Experiment gives unstrained CuGaO2 (R-3m) a volume of 11.32 Å³/atom (diffraction). PET-OMAD-S (machine-learned potential) predicts that delafossite copper gallium oxide (R-3m) (under biaxial strain of +1% in the (0001) plane) has a volume of 11.1 Å³ per atom.